{"compound": "tetragonal Ir2RuSi", "space_group": "I4/mcm, No. 140", "method": "DFT-r2SCAN", "calculated density [g/cm³]": 15.68, "E_compound − E_competing phases [meV/atom]": 143, "E_coh [eV atom⁻¹]": 6.61, "total DOS at the Fermi energy [per eV per atom]": 0.87}
{"compound": "rhombohedral PbCdTe2", "space_group": "R3m, No. 160", "system": "two-dimensional (2D) nanosheet, 1 ML", "method": "PET-OMat-S+D3(BJ) (machine-learned potential)", "cleavage energy E_cl [J m-2]": 0.32}
{"compound": "C15b Laves phase CaMgNi4", "method": "DFT-r2SCAN", "calculated density [g/cm³]": 5.93, "E_compound − E_competing phases [meV/atom]": 7, "E_coh [eV atom⁻¹]": 3.87, "total DOS at the Fermi energy [per eV per atom]": 0.71}
{"compound": "Ba2TaMoO6", "space_group": "Fm-3m", "method": "PBE+U", "ε(0)": 23.5}
{"compound": "NaBrO2", "space_group": "P21/c", "method": "DFT-r2SCAN", "remark": "without LO-TO splitting", "maximum zone-center phonon frequency (no LO-TO splitting) [cm⁻¹]": 702}
{"compound": "CsPd2As2", "space_group": "P4/mmm", "method": "DFT-r2SCAN", "V/N [Å³/atom]": 25.9}
{"compound": "C15 LuRh2", "space_group": "Fd-3m, No. 227", "method": "r²SCAN+rVV10", "average C_abs/V of a small sphere in water (λ = 700–1350 nm) [μm² per μm³]": 3.0, "average C_abs/V of a small sphere in water (λ = 400–700 nm) [μm² per μm³]": 13.0}
{"compound": "rhombohedral PbBi2Nb2S4", "space_group": "R-3m, No. 166", "method": "r²SCAN+rVV10", "flat-surface absorptance averaged over the solar spectrum [%]": 41, "plasmonic FOM (−Re ε/Im ε) at 633 nm": 0.00, "reflectance (633 nm) [%]": 45}
{"compound": "hexagonal CsNbPo3", "space_group": "P6_3/mmc, No. 194", "method": "r²SCAN+rVV10, for the best-conducting or the mean polarisation", "lowest plasmon excitation energy (polarization-averaged or polarized along the best-conducting direction) [eV]": 11.88}
{"compound": "cubic GaP", "method": "DFT (LDA)", "G_Hill [GPa]": 53.08, "E_VRH [GPa]": 133.6, "c11 [GPa]": 141.7, "c12 [GPa]": 67.65, "c44 [GPa]": 67.60, "Poisson's ratio ν_H in the Hill approximation": 0.259, "expt.": "shear modulus = 55.3 GPa (isotropic average of measured elastic constants), Young's modulus = 140 GPa, C11 = 141.2 GPa (single crystal, 300 K), C12 = 62 GPa (cubic), C44 = 70.33 GPa (single crystal, 300 K), Poisson's ratio = 0.31 (single crystal)"}
{"compound": "trigonal SnSSe", "space_group": "P3m1, No. 156", "system": "two-dimensional (2D) nanosheet, 1 ML", "method": "PET-OMAD-S+D3(BJ) (machine-learned potential)", "cleavage energy E_cl [J m-2]": 0.54}
{"compound": "MgCN2", "space_group": "R-3m", "system": "+1.2% biaxial strain in the (0001) plane", "method": "DFT-PBEsol", "c13 [GPa]": 56.45, "c33 [GPa]": 360.8, "c44 [GPa]": 4.88, "strain energy per atom [meV/atom]": 1.451, "average of the two in-plane principal stresses (tension taken as positive) [GPa]": 1.985, "Poisson's ratio ν_H in the Hill approximation": 0.371}
{"compound": "tetragonal SrCu3Si", "space_group": "P4/nmm, No. 129", "method": "DFT-r2SCAN", "width of the photon-energy range with indefinite permittivity [eV]": 0.00, "CIELAB chroma": 6, "L*": 82, "CIE a*": -3, "b* value": 6, "minimum plasma energy over polarizations [eV]": 4.73}
{"compound": "huntite-type GdFe3(BO3)4", "method": "r²SCAN+U", "calculated density [g/cm³]": 4.62, "E_compound − E_competing phases [meV/atom]": 10}
{"compound": "trigonal CsAg3S2", "space_group": "P-3m1, No. 164", "method": "DFT-HSE06", "calculated minimum direct band gap [eV]": 3.26}
{"compound": "Lu", "space_group": "P63/mmc", "system": "+2% uniaxial strain along [0001], other dimensions held", "method": "DFT-PBEsol", "electron-phonon resistivity at 300 K [uOhm cm]": 43.3, "expt.": "unstrained Lu (hexagonal, P63/mmc): resistivity = 58.2 μΩ cm (290 to 300 K)"}
{"compound": "(111) AuCu3-type ScIn3 surface", "space_group": "Pm-3m, No. 221", "system": "thickness t = 12.9 Å", "method": "DFT-r2SCAN", "DOS within ~0.2 eV of E_F [states/eV per atom]": 0.496}
{"compound": "cubic K2NiF6", "space_group": "Fm-3m, No. 225", "method": "r²SCAN+U", "V/N [Å³/atom]": 14.4}
{"compound": "MgCu6Zn", "space_group": "P4/mmm", "method": "DFT-PBEsol", "calculated bandgap energy [eV]": 0.00}
{"compound": "U2Ag9Al8", "space_group": "R-3m", "method": "DFT-PBE", "largest local moment [Bohr magnetons]": 2.58, "J_s [T]": 0.00, "magnitude of the spin polarisation P at the Fermi energy [%]": 0.0, "ferromagnetic stabilization energy relative to the lowest competing magnetic order [meV per magnetic atom]": -33}
{"compound": "sphalerite (ZnS)", "system": "uniaxial strain ε = -0.8% along [111]", "method": "DFT-HSE06", "calculated E_g (direct) [eV]": 3.457, "expt.": "unstrained ZnS (sphalerite, F-43m): band gap = 3.6 eV (at Γ)"}
{"compound": "rock salt RbH", "space_group": "Fm-3m, No. 225", "method": "PET-OMAD-S (machine-learned potential)", "Poisson's ratio ν_H in the Hill approximation": 0.253, "longitudinal acoustic velocity (polycrystalline average) [km/s]": 3.155, "speed of sound (shear waves, polycrystal) [km/s]": 1.815, "θ_D from elastic constants [K]": 202.2}
{"compound": "B2 IrAl", "method": "DFT-r2SCAN", "⟨v_F⟩ [10⁵ m/s]": 5.012}
{"compound": "ScPtSi", "space_group": "Pnma", "method": "DFT-r2SCAN", "V/N [Å³/atom]": 16.6}